* AcCuMgSe₃ (#11): r2SCAN mean Bader basin volume (Cu) 13.3 Å³, mean Bader basin volume (Mg) 6.2 Å³, mean Bader basin volume (Ac) 25.0 Å³, mean Bader basin volume (Se) 33.5 Å³
* Ti₃₆Si₁₈C₁₈Cl (#38), NSP calculation: r2SCAN volume 12.9 Å³/atom
* C₇H₁₃EuN₂O₁₂ (#2): r2SCAN+rVV10 shear modulus 11.0 GPa, Young's modulus 29.7 GPa, Poisson ratio 0.35, density 2.47 g/cm³, hydrostatic bulk modulus 28.1 GPa, universal anisotropy index 9.0
* tetragonal Cu₂ZnSnSe₄(100) covered by orthorhombic PbZrO₃(001): r2SCAN+rVV10 work of separation 0.528 J/m², shortest distance across 1.84 Å, interface dipole -0.764 eV
* RbH₃Cl₄ (#167): r2SCAN shifted to the HSE06 gap refractive index at 589 nm (across c) 1.63, refractive index at 589 nm (along c) 1.51
* CaMg₂Sb₂ (#164), +2% isotropic strain within the (0001) plane: PBEsol lowest optical phonon at the zone centre (negative if imaginary) 74.70 cm⁻¹, mean lattice thermal conductivity at 300 K 4.311 W/(m K), lattice thermal conductivity across the c axis at 300 K 4.393 W/(m K), lattice thermal conductivity along the c axis at 300 K 4.146 W/(m K), mean lattice thermal conductivity at 300 K with a single isotope of each element 4.359 W/(m K); vs lab value: unstrained CaMg2Sb2 (P-3m1): thermal conductivity = 4.55 W/(m K) (polycrystal, 295 K, laser flash)
* IGZO (#160), lanthanum substitutional on indium, in the growth regime where the defect forms most readily: r2SCAN with HSE06 band edges formation energy with Fermi level at valence band top (charge 0) 1.24 eV
* CaMg3Zn3 (P21/m): r2SCAN plasma frequency 4.69 eV, rms Fermi velocity 6.76 ×10⁵ m/s, resistivity times mean free path 16.0 ×10⁻¹⁶ Ω m², lowest plasma frequency 3.89 eV, highest plasma frequency 5.51 eV, resistivity times mean free path along best axis 12.4 ×10⁻¹⁶ Ω m²
* CuGePS (#160): HSE06 calculated band gap 0.66 eV
* Fd-3m Si(110) on I-42d CuGaSe2(110): r2SCAN+rVV10 with HSE06 band edges valence offset (film less substrate) 0.19 eV, conduction offset (film less substrate) -0.06 eV
* ordered FrCd₀.₅Zn₁.₅F₆ (#166): r2SCAN states at the Fermi level per eV per atom of its element (Cd 4d) 0.10, states at the Fermi level per eV per atom of its element (Zn 3d) 0.40, states at the Fermi level per eV per atom of its element (F 2p) 0.23
* Li6IrO6 (R-3), 193Ir Mössbauer spectrum: r2SCAN isomer shift against Ir metal (Ir) 0.98 mm/s